DFT results

trigonal Sc2Hf3N4 (No. 164)
functional: r2SCAN
bulk modulus: 184 GPa

claudetite II (As2O3) (P21/c)
functional: r2SCAN+rVV10
bulk modulus: 21 GPa
experiment: bulk modulus 21 GPa (synchrotron powder diffraction in helium to 30 GPa)

cubic MoGa4 (No. 229)
functional: r2SCAN
bulk modulus: 99 GPa

orthorhombic TiRh3Ga2 (No. 65)
functional: r2SCAN
bulk modulus: 211 GPa

tetragonal La2Pd2Bi (No. 127)
functional: r2SCAN+rVV10
bulk modulus: 81 GPa

tetragonal LaFeRuSi2 (No. 119)
functional: r2SCAN
bulk modulus: 117 GPa

triclinic FeZr7O16 (No. 1)
functional: r2SCAN
bulk modulus: 180 GPa

hexagonal Cr4GaGeC2 (No. 187)
functional: r2SCAN
bulk modulus: 121 GPa

Sc5Se8 (C2/m)
functional: PBEsol
bulk modulus: 45 GPa

monoclinic Sr5PdP (No. 11)
functional: r2SCAN+rVV10
bulk modulus: 17 GPa

monoclinic PbUSiO6·H2O (No. 14)
functional: r2SCAN
bulk modulus: 69 GPa

alpha-trilithium nitride
functional: r2SCAN
bulk modulus: 56 GPa